Computed values

Q: What does r2SCAN+U give for KFeH2P2O6 in No. 186?
A: The electron occupation of the 3p subshell per phosphorus atom is 1.5, the P 3p-band center vs. VBM (occupied states) is -5.35 eV, the electron occupation of the 2p subshell per oxygen atom is 5.1 and the O 2p-band center vs. VBM (occupied states) is -2.79 eV.

Q: What does DFT-r2SCAN give for a pair made of a hafnium substitutional on silicon and a phosphorus substitutional on silicon (Hf_Si–P_Si) in α-quartz silicon dioxide in No. 154?
A: The binding energy (Hf_Si^{0} + P_Si^{+} -> (Hf_Si–P_Si)^{+}, energy cost of separating the pair) is 0.36 eV.

Q: What does r2SCAN+U+rVV10 give for CsMnI2Cl in P4/mmm?
A: The magnetization M is 0.0 μB/atom.

Task: estimate the DFT-r2SCAN result for SnCu2Se2S in No. 36.
Answer: DOS at EF with SOC 0.004 per eV per atom

Task: estimate the HSE06+D3 result for CdI2-type tin(IV) selenide.
Answer: mass density 5.766 g/cm³, average nearest-neighbour interatomic distance 2.699 angstrom, lattice parameter a 3.813 angstrom, unit-cell parameter c 6.329 angstrom and average of the 2 shortest interatomic distances from the Sn site 2.699 angstrom
In experiments on it, the density is 6.01 g/cm³ (trigonal) and a = 3.83 Å (CdI2-type layered, single crystal, HRTEM).

Task: estimate the r2SCAN+rVV10 result for melt-quenched amorphous Ge0.22Sb0.42Se0.36 (remark: a learned potential made the glass; its conductivities tend to be high).
Answer: amorphous limit of thermal conductivity (Cahill–Pohl) at 300 K 0.32 W m⁻¹ K⁻¹, Cahill–Pohl κ_min(T → ∞) 0.33 W m⁻¹ K⁻¹, longitudinal sound velocity 2.65 km/s and transverse sound velocity 1.47 km/s

Q: What does optB88-vdW give for Pd2Sc3Mg in No. 123?
A: The atomic volume is 19 Å³/atom.

Task: estimate the r2SCAN+rVV10 result for Bi3Te2S in No. 164.
Answer: electron occupation of the 6s subshell per bismuth atom 1.9, mean energy of the filled bismuth 6s states measured from the Fermi level -11.05 eV, electron occupation of the 6p subshell per bismuth atom 2.7, electron occupation of the 5s subshell per tellurium atom 1.9, mean energy of the filled tellurium 5s states measured from the Fermi level -11.37 eV and electron occupation of the 5p subshell per tellurium atom 4.3